Formula & Space group & Case & experiment & Functional & Remark & Result \\
\hline
trigonal Si3N4(10-10)/half-Heusler VFeSb(110) heterojunction & - & - & - & r2SCAN+rVV10 with HSE06 band edges & - & ΔE_v (Si3N4 relative to VFeSb) -1.55 eV; ΔE_c (Si3N4 relative to VFeSb) 3.15 eV \\
LuBrI2 & P21/m & (010)-plane biaxial strain: -1.5% & - & r2SCAN+D3(BJ) & - & lowest optical phonon frequency at Γ (imaginary shown as negative) 33.65 cm-1 \\
SnBiSe & R3m & - & - & r2SCAN+rVV10 & - & Bi 6s projected DOS at the Fermi level (states/eV per Bi atom) 0.008; Bi 6p projected DOS at the Fermi level (states/eV per Bi atom) 0.12; Sn 5s projected DOS at the Fermi level (states/eV per Sn atom) 0.026; Sn 5p projected DOS at the Fermi level (states/eV per Sn atom) 0.069; Se 4p projected DOS at the Fermi level (states/eV per Se atom) 0.067 \\
cubic Y2O3 & Ia-3 & Ge on Y's site next to interstitial H & - & PBE0 & some electrons of Ge_Y–H_i(-4) may be the host's own & metastable (−3/−4) defect level above the top of the valence band 5.88 eV \\
RuTa & Cmmm & - & - & r²SCAN & - & wavelength of the reflectance dip 500 nm; reflectance at the dip 52 % \\
CuMn3Ti4 & Pmmm & - & - & r2SCAN + SOC & - & MAE/V 0.062 MJ/m³; E_MAE 0.015 meV per magnetic atom; magnetic hardness parameter κ 0.88; BH_max limit 20 kJ/m³; spin-only magnetisation 0.32 T \\
NpBa2KS5 & Immm & - & - & r2SCAN+rVV10 & - & average Bader volume of K 25.5 Å^3; average Bader volume of Ba 28.3 Å^3; average Bader volume of Np 17.6 Å^3; average Bader volume of S 35.7 Å^3 \\
Be2YCsF8 & R32 & - & - & HSE06 & - & computed band-gap energy 8.88 eV \\
KHgI3 & Pna21 & - & - & HSE06 & - & computed band-gap energy 2.88 eV \\
monoclinic NbTe2(20-1)/hexagonal TaB2(0001) & - & - & - & r2SCAN+rVV10 & - & interface separation energy 1.91 J m⁻²; minimum atom–atom distance between film and substrate 2.73 Å; Φ(NbTe2) − Φ(TaB2) 0.135 eV \\
Rh2Ti & C2/m & - & - & PBEsol & - & density of states N(E) averaged over approximately E_F ± 0.4 eV 0.742 states/eV per atom \\
InNb2C MAX phase & P63/mmc & - & - & r²SCAN & - & Nb 4d projected DOS at the Fermi level (states/eV per Nb atom) 0.72; In 5s projected DOS at the Fermi level (states/eV per In atom) 0.004; In 5p projected DOS at the Fermi level (states/eV per In atom) 0.14; C 2p projected DOS at the Fermi level (states/eV per C atom) 0.066 \\
In2HgCu2S5 & Cm & F_S, Wyckoff position 2a (0.29, 0, 0.53) & - & HSE06 & - & (+1/0) defect level above the top of the valence band 0.74 eV; (+1/0) defect level below the bottom of the conduction band 0.00 eV \\
Mg2Au9 & C2/m & - & - & r²SCAN & - & G 32.7 GPa; Young modulus 90.7 GPa; Poisson coefficient 0.39; volumetric mass density 15.8 g cm⁻³; bulk modulus of elasticity 135 GPa; universal anisotropy index (5G_V/G_R + K_V/K_R − 6) 0.58 \\
Be2SrN2 & I4/mcm & C_N & - & HSE06 & - & (+1/0) defect level above the top of the valence band 0.62 eV; (+1/0) defect level below the bottom of the conduction band 2.44 eV; (0/−1) defect level above the top of the valence band 1.81 eV; (0/−1) defect level below the bottom of the conduction band 1.25 eV \\
ThCaH4 & P4/mmm & - & - & r²SCAN & - & magnitude of C_Q(Th) 1374 MHz; maximum thorium nuclear quadrupole resonance (NQR) frequency 412 MHz; V_zz at the H nucleus 0.20 ×10²¹ V/m²; EFG asymmetry parameter η at the H site 0.87; magnitude of C_Q(H) 0.014 MHz; maximum hydrogen nuclear quadrupole resonance (NQR) frequency 0.013 MHz \\
UYCl6 & R-3 & - & - & r2SCAN+U & - & average volume per atom 30.2 Å³/atom \\
TcCu2KBr8 & P-1 & - & - & r2SCAN+rVV10 & - & hull distance 40 meV atom⁻¹; E_coh 3.03 eV per atom; volumetric mass density 4.35 g cm⁻³ \\
CuInZrTe3 & Cmcm & - & - & r2SCAN+rVV10 & - & real relative permittivity (n² − k²) at 633 nm 11; imaginary dielectric function ε_2(633 nm) 20 \\
MgAl3 & P63/mmc & - & - & r²SCAN & - & absorption cross section per unit volume of a small sphere in water from 400 to 700 nm 2.9 μm²/μm³; absorption cross section per unit volume of a small sphere in water from 700 to 1350 nm 1.0 μm²/μm³ \\
AlPb3La12 & P4/mmm & - & - & r²SCAN & - & volumetric mass density 7.424 g cm⁻³; mean nearest-neighbour (NN) spacing 3.555 Å; a 5.055 Å; unit-cell parameter c 20.27 Å; ⟨d⟩ from the Pb site to its 12 NNs 3.590 Å \\
PtCo2Nb2 & P4/mbm & - & - & r²SCAN & metallic, and in good metals electrons carry most of the heat & K/G 2.08; v_l 5.61 km/s; transverse elastic wave velocity v_t 3.04 km/s; Debye sound velocity v_D 3.39 km/s; Θ_D 417 K; glass limit of κ_lat 1.1 W/m-K \\
CaSrS2O8 & R-3 & +0.8% strain applied along the [0001] axis & - & MVS & - & hole eff. mass (directional harmonic avg.) 2.816 m0 \\
Al2MnO4 spinel(100) slab & Fd-3m & - & - & r2SCAN+U & - & H adsorption energy at an anion site -0.05 eV \\
AuLa3C & P21/m & - & - & r²SCAN & - & plasma frequency 2.33 eV; root-mean-square Fermi velocity 2.52 ×10⁵ m/s; ρ_0λ product 24.7 ×10⁻¹⁶ Ω m²; minimum plasma frequency 2.20 eV; maximum Drude plasma frequency 2.51 eV; ρλ product along the best axis 22.1 ×10⁻¹⁶ Ω m² \\
IrRhBaSi2 & I-4m2 & - & - & r²SCAN & - & computed band-gap energy 0.00 eV \\
HoSbTe3 & R3m & - & - & r2SCAN+D4 & - & interlayer slip barrier per unit area 3.00 meV/Å² \\
W3Mo & Fm-3m & - & - & EAM (force field) & - & G_VRH 147.3 GPa; Young's modulus (Voigt–Reuss–Hill average) 378.4 GPa; mixing energy relative to Mo and W in the Im-3m structure 9.308 meV atom⁻¹; isotropic Poisson ratio (VRH) 0.284; longitudinal wave velocity of the polycrystalline aggregate 5.373 km/s; polycrystalline transverse sound velocity 2.952 km/s \\
gamma-MgH2 & Pbcn & started as Pca21 & MgH2 (P42/mnm): formation enthalpy = -74 kJ/mol (from hydrogen-saturated metal and H2 gas, van't Hoff plot) & PET-OMAD-S (machine-learned potential) & - & E_f -0.21 eV per atom \\
ZrO2 & P42/nmc & - & highest zone-centre phonon = 648 cm⁻¹ (tetragonal, powder, Raman spectroscopy) & a learned potential, harmonic, on a structure that the potential relaxed and DFT didn't & - & minimum optical mode frequency at Γ from a machine-learning force field (MLFF, imaginary modes negative) 147 cm-1; ω_max(Γ) (MLIP, no LO-TO splitting) 672 cm-1; phonon ω_min over cell-doubling q (ML potential, < 0 if imaginary) 66 cm-1; largest imaginary phonon frequency from a machine-learning potential (given as negative, 0 if none) 0 cm-1; highest phonon frequency from a machine-learned interatomic potential 887 cm-1; ⟨ω_ph⟩ (ML potential) 381 cm-1 \\
C6H6BBrO2 & P-1 & - & - & r2SCAN+rVV10 & - & elastic constant C24 -3.5 GPa; elastic constant C25 0.6 GPa; elastic constant C26 1.2 GPa; elastic constant C34 -3.5 GPa; elastic constant C35 3.1 GPa; elastic constant C36 -2.5 GPa \\
Zr2ON2 & P1 & - & - & r²SCAN & - & shortest Zr–N distance 2.10 Å; shortest Zr–O distance 2.13 Å \\